Calculations on orthorhombic Fr2LuAgI3Br3 (Fmm2, no. 42) with r2SCAN yield a volume of 40 Å³/atom. With r2SCAN, we obtain for monoclinic KBa5Hf4RuTcO18 (P2/m, no. 10) a volume of 14 Å³/atom. Calculations on monoclinic Rb2Hg2PdBr4Cl4 (C2/m, no. 12) with r2SCAN+rVV10 yield a volume of 29 Å³/atom. Calculations on trigonal Li4TlBr5 (P3m1, no. 156) with r2SCAN+rVV10 yield a volume of 28 Å³/atom. As measured, C6H2F4 (P21/c) at ambient pressure has a volume of 11.81 Å³/atom (173 K, diffraction). Calculations on monoclinic tetrafluorobenzene (P2_1/c, no. 14) (under an applied pressure of 2 GPa) with r2SCAN+D3(BJ) yield a volume of 10 Å³/atom. With r2SCAN+rVV10, we obtain for C8H16Cu4I4S4 (P4/n) a volume of 14 Å³/atom. With PET-OMAD-S (machine-learned potential), we obtain for orthorhombic Ir7Pt (Fmm2, no. 42) (uniaxially strained by +3% along [001]) a volume of 14 Å³/atom. Calculations on tetragonal Mg2CdZn2S5 (I-4m2, no. 119) (-1.5% (001) biaxial strain) with PET-MAD-S 1.6+D3(BJ) (machine-learned potential) yield a volume of 21 Å³/atom. Calculations on monoclinic La4NbAs2Te (P2/m, no. 10) with r2SCAN+SOC yield a volume of 31 Å³/atom. In the lab, RhBi (P63/mmc) shows a volume of 20.55 Å³/atom (diffraction). With r2SCAN, we obtain for NiAs-type RhBi a volume of 21 Å³/atom. Calculations on 3R-molybdenum(IV) selenide (+1.2% (0001) biaxial strain) with rev-vdW-DF2 yield a volume of 21 Å³/atom. Calculations on orthorhombic Ta5Ru3 (Cmmm, no. 65) with r2SCAN yield a volume of 16 Å³/atom.